hexagonal Ga3Zn3Pd2Rh in P-62m by r²SCAN (remark: metallic, and in good metals electrons carry most of the heat) → bulk over shear modulus 3.95, longitudinal sound speed 4.26 km/s, transverse sound speed 1.85 km/s, mean sound speed 2.09 km/s, Debye temperature 255 K, minimum lattice thermal conductivity 0.74 W/(m K)
rhombohedral Cr2BaK2O8 in R-3m by r²SCAN → bulk over shear modulus 2.14, longitudinal sound speed 4.37 km/s, transverse sound speed 2.34 km/s, mean sound speed 2.62 km/s, Debye temperature 313 K, minimum lattice thermal conductivity 0.81 W/(m K)
orthorhombic Li2NaAsO4 in Pmn21 by r²SCAN → bulk over shear modulus 1.89, longitudinal sound speed 5.73 km/s, transverse sound speed 3.20 km/s, mean sound speed 3.56 km/s, Debye temperature 471 K, minimum lattice thermal conductivity 1.3 W/(m K)
half-Heusler BiPtLa in F-43m by r2SCAN+rVV10 → bulk over shear modulus 2.42, longitudinal sound speed 3.55 km/s, transverse sound speed 1.83 km/s, mean sound speed 2.05 km/s, Debye temperature 203 K, minimum lattice thermal conductivity 0.44 W/(m K)
rhombohedral Sn2Ca in R-3m by r²SCAN (remark: metallic, and in good metals electrons carry most of the heat) → bulk over shear modulus 1.43, longitudinal sound speed 4.03 km/s, transverse sound speed 2.43 km/s, mean sound speed 2.68 km/s, Debye temperature 253 K, minimum lattice thermal conductivity 0.50 W/(m K)
hexagonal Al3ZnSr3Ge2 in P-62m by r²SCAN (remark: metallic, and in good metals electrons carry most of the heat) → bulk over shear modulus 1.68, longitudinal sound speed 4.62 km/s, transverse sound speed 2.66 km/s, mean sound speed 2.95 km/s, Debye temperature 306 K, minimum lattice thermal conductivity 0.67 W/(m K)
tetragonal ZnCa2 in I4/mmm by r²SCAN (remark: metallic, and in good metals electrons carry most of the heat) → bulk over shear modulus 1.46, longitudinal sound speed 4.37 km/s, transverse sound speed 2.62 km/s, mean sound speed 2.89 km/s, Debye temperature 277 K, minimum lattice thermal conductivity 0.55 W/(m K)
rhombohedral Mg3Sb2 in R-3c by r2SCAN+rVV10 → bulk over shear modulus 1.82, longitudinal sound speed 4.23 km/s, transverse sound speed 2.38 km/s, mean sound speed 2.65 km/s, Debye temperature 262 K, minimum lattice thermal conductivity 0.55 W/(m K) [experiment: Mg3Sb2 (P-3m1): longitudinal speed of sound 3.79 km/s, transverse speed of sound 1.98 km/s, Debye temperature 241 K (single crystal, calorimetric, T^3 term of low-temperature heat capacity)]
rhombohedral Cu3Ca in R-3m by r²SCAN (remark: metallic, and in good metals electrons carry most of the heat) → bulk over shear modulus 2.58, longitudinal sound speed 4.62 km/s, transverse sound speed 2.34 km/s, mean sound speed 2.62 km/s, Debye temperature 311 K, minimum lattice thermal conductivity 0.82 W/(m K)
monoclinic Zr4AsTe5 in C2/m by r2SCAN+rVV10 (remark: metallic, and in good metals electrons carry most of the heat) → bulk over shear modulus 1.49, longitudinal sound speed 4.07 km/s, transverse sound speed 2.42 km/s, mean sound speed 2.68 km/s, Debye temperature 265 K, minimum lattice thermal conductivity 0.55 W/(m K)
monoclinic Pt4ZrHf3 in Pm by r²SCAN (remark: metallic, and in good metals electrons carry most of the heat) → bulk over shear modulus 3.30, longitudinal sound speed 4.11 km/s, transverse sound speed 1.91 km/s, mean sound speed 2.15 km/s, Debye temperature 241 K, minimum lattice thermal conductivity 0.62 W/(m K)
Ca2ScTaO6 in P21/c by r²SCAN → bulk over shear modulus 1.72, longitudinal sound speed 7.40 km/s, transverse sound speed 4.23 km/s, mean sound speed 4.70 km/s, Debye temperature 608 K, minimum lattice thermal conductivity 1.7 W/(m K)
NbPd5As in P4/mmm by r²SCAN (remark: metallic, and in good metals electrons carry most of the heat) → bulk over shear modulus 3.83, longitudinal sound speed 4.73 km/s, transverse sound speed 2.08 km/s, mean sound speed 2.35 km/s, Debye temperature 278 K, minimum lattice thermal conductivity 0.78 W/(m K)
orthorhombic IrCo2Mo in Amm2 by r²SCAN (remark: metallic, and in good metals electrons carry most of the heat) → bulk over shear modulus 1.87, longitudinal sound speed 5.81 km/s, transverse sound speed 3.25 km/s, mean sound speed 3.61 km/s, Debye temperature 461 K, minimum lattice thermal conductivity 1.3 W/(m K)
orthorhombic Ga3Ir4Mn in Pmmm by r²SCAN (remark: metallic, and in good metals electrons carry most of the heat) → bulk over shear modulus 2.48, longitudinal sound speed 4.88 km/s, transverse sound speed 2.50 km/s, mean sound speed 2.80 km/s, Debye temperature 347 K, minimum lattice thermal conductivity 0.95 W/(m K)
monoclinic GaY5Te5 in C2/m by r2SCAN+rVV10 (remark: metallic, and in good metals electrons carry most of the heat) → bulk over shear modulus 1.55, longitudinal sound speed 4.09 km/s, transverse sound speed 2.41 km/s, mean sound speed 2.67 km/s, Debye temperature 253 K, minimum lattice thermal conductivity 0.50 W/(m K)